r2SCAN run on Nb2Mo2CN3 (P3m1), +2.4% uniaxial strain along [0001] finished: cell parameter a = 2.905 Å, c-axis lattice parameter = 11.78 Å, mass per unit volume = 8.331 g/cm3, average nearest-neighbour interatomic distance = 2.185 Å, minimum first-shell distance around N = 2.145 Å, maximum first-shell bond length around nitrogen = 2.358 Å
r2SCAN run on Pd6Ge2Sb (No. 189) finished: imaginary dielectric function ε_2 (interband only) at 0.5 eV = 59, imaginary dielectric function ε_2 (interband only) at 0.75 eV = 39, imaginary dielectric function ε_2 (interband only) at 1 eV = 43, imaginary dielectric function ε_2 (interband only) at 1.25 eV = 29, imaginary dielectric function ε_2 (interband only) at 1.5 eV = 23, imaginary dielectric function ε_2 (interband only) at 2 eV = 22
r2SCAN run on La5ZnAl4 (P4/mmm) finished: La 5d PDOS at E_F (states/eV/La atom) = 0.71, La 4f PDOS at E_F (states/eV/La atom) = 0.093, Zn 3d PDOS at E_F (states/eV/Zn atom) = 0.018, Al 3p PDOS at E_F (states/eV/Al atom) = 0.34
SevenNet-0 (machine-learned potential) run on CrRuFeGa (No. 216) finished: mean atomic volume = 12.7 Å3/atom
r2SCAN with spin–orbit coupling run on PbUO4 (Pbcm) finished: Seebeck coefficient S of the undoped material at 900 K = 770 uV/K
r2SCAN with HSE06 band edges run on Ge7Si25 (P1), interstitial H finished: trap level E_t − E_v (+1/-1) = 0.62 eV, trap depth E_c − E_t (+1/-1) = 0.44 eV
r2SCAN+U run on VxTi1−xO2 (x = 0.1) (No. 62), random alloy finished: average magnitude of the local V spin moment (atomic spheres) = 0.75 μB
r2SCAN run on Ru3CuGa4 (No. 47) finished: DOS(E_F) = 0.23 per eV per atom
r2SCAN+rVV10 run on P21/c Ba3P14(011) on Pnma Ca2GeO4(100) finished: interfacial work of separation = 0.462 J/m², shortest interatomic distance across the interface = 2.66 Å, interfacial dipole energy = 0.895 eV
HSE06 run on Fr2TlCeF6 (No. 225) finished: calculated smallest valence-to-conduction band separation at the same k-point = 3.76 eV
r2SCAN+rVV10 run on Cd2SbCl (I-42d) finished: in-plane (ab) hole effective mass = 2.7 m0, m_h* along c = 0.77 m0
WC run on KFeHf2O6 (No. 38) (remark: not the ground state) finished: calculated bandgap energy = 0.54 eV
r2SCAN with HSE06 band edges run on Ba2MgSi2O7 (No. 113), Al_Si center (remark: further charges may be stable) finished: number of unpaired electrons per defect of charge 0 = 1, number of unpaired electrons per defect of charge -1 = 0.00
r2SCAN run on Cr3Mo8N12 (P-31m) finished: mean atomic volume = 9.7 Å3/atom
r2SCAN run on ZrWAl (No. 74) finished: formation enthalpy = -0.29 eV/atom
r2SCAN+U ΔSCF, scaled to measurement run on Gd3GeO5N (No. 36) finished: predicted lowest Ce³⁺ 4f → 5d excitation energy = 2.64 eV
r2SCAN run on MnAg3Au4 (No. 139) finished: spectral reflectance R(λ) at 450 nm = 50 %, spectral reflectance R(λ) at 550 nm = 67 %, spectral reflectance R(λ) at 633 nm = 78 %, spectral reflectance R(λ) at 650 nm = 79 %
PBEsol run on ordered Zn0.5Hg0.5S (No. 31), -0.75% equibiaxial strain in (001) finished: strain energy = 0.648 meV/atom, mean in-plane normal stress in the tension-positive convention = -0.561 GPa
r2SCAN+rVV10 run on Cu2BeSiTe4 (No. 121) finished: dω/dP of the highest-frequency phonon = 11.2 cm-1/GPa, Grueneisen coefficient of the highest-lying vibrational mode = 1.48, lowest mode Grüneisen constant from 50 cm-1 upwards = -1.0, bulk modulus B = 62 GPa
r2SCAN run on SrSc2Ni9 (No. 166) finished: Sr 4d PDOS at E_F (states/eV/Sr atom) = 0.29, Sc 3d PDOS at E_F (states/eV/Sc atom) = 0.39, Ni 3d PDOS at E_F (states/eV/Ni atom) = 0.73
a hybrid's calculation of manganese's light (HSE06 ΔSCF on r2SCAN+U's structure, scaled to measurement) run on Na4CaSc(PO4)3 (No. 161) finished: Mn²⁺ photoluminescence (PL) energy = 2.03 eV
r2SCAN+rVV10 with HSE06 band edges run on CdZnTe2 (R3m), Te on Cd's site finished: trap level E_t − E_v (+2/+1) = 0.14 eV, trap depth E_c − E_t (+2/+1) = 1.55 eV, trap level E_t − E_v (+1/0) = 0.55 eV, trap depth E_c − E_t (+1/0) = 1.14 eV, trap level E_t − E_v (0/-1) = 1.11 eV, trap depth E_c − E_t (0/-1) = 0.57 eV
r2SCAN run on Zr3ON (No. 148) finished: electron occupation of the 4d subshell per zirconium atom = 2.7, band center ε_4d − E_F of occupied Zr states = -2.50 eV, electron occupation of the 2p subshell per oxygen atom = 4.9, band center ε_2p − E_F of occupied O states = -6.93 eV, electron occupation of the 2p subshell per nitrogen atom = 4.1, band center ε_2p − E_F of occupied N states = -4.93 eV
r2SCAN run on SrCu3Sn4O12 (Im-3), (110) surface, ending in 2 O over O, from the bulk band edges finished: CBM depth below vacuum = 4.50 eV
r2SCAN run on scheelite-type SrMoO4 (001) (No. 88), terminated by 2 O over SrMo, from the bulk band edges finished: CBM depth below vacuum = 3.34 eV
r2SCAN+rVV10 run on FrSb2S4 (P-1) finished: energy above the convex hull = 0.0 meV/atom, mass per unit volume = 4.89 g/cm3, DFT+SOC formation energy = -0.624 eV/atom
r2SCAN run on Cu2CdSnSe2S2 (Fmm2), (100) surface, ending in Cu2Se2 over CdSnS2 finished: work function φ = 5.62 eV
r2SCAN+rVV10 run on Mn2FePdCoNi (No. 107) (remark: doubtful: it includes the strain energy of another functional's geometry) finished: energy relative to the composition-weighted average of Mn2FePdNi2 and Mn2FePdCo2 in their P4mm forms = 0.619 meV/atom
r2SCAN run on CePa9O20 (No. 2) finished: spin polarization of the current = 97 %
N12 run on Hf2Pt3Si4 (No. 164) finished: mean density of states in a window of roughly ±0.2 eV centred on E_F = 0.415 states/eV per atom
r2SCAN+rVV10 run on W3MoTe2Se6 (No. 187) finished: molybdenum electric field gradient (V_zz) = -7.90 ×10²¹ V/m², Mo-site field-gradient asymmetry parameter = 0.00, size of the Mo NMR quadrupolar coupling C_Q = 4.20 MHz, highest Mo NQR frequency = 1.26 MHz, tellurium electric field gradient (V_zz) = -14.4 ×10²¹ V/m², Te-site field-gradient asymmetry parameter = 0.00
r2SCAN run on MgZn3Ga2 (Immm), (100) surface, ending in MgZn3Ga2 over MgZn3Ga2 finished: surface formation energy = 0.92 J/m²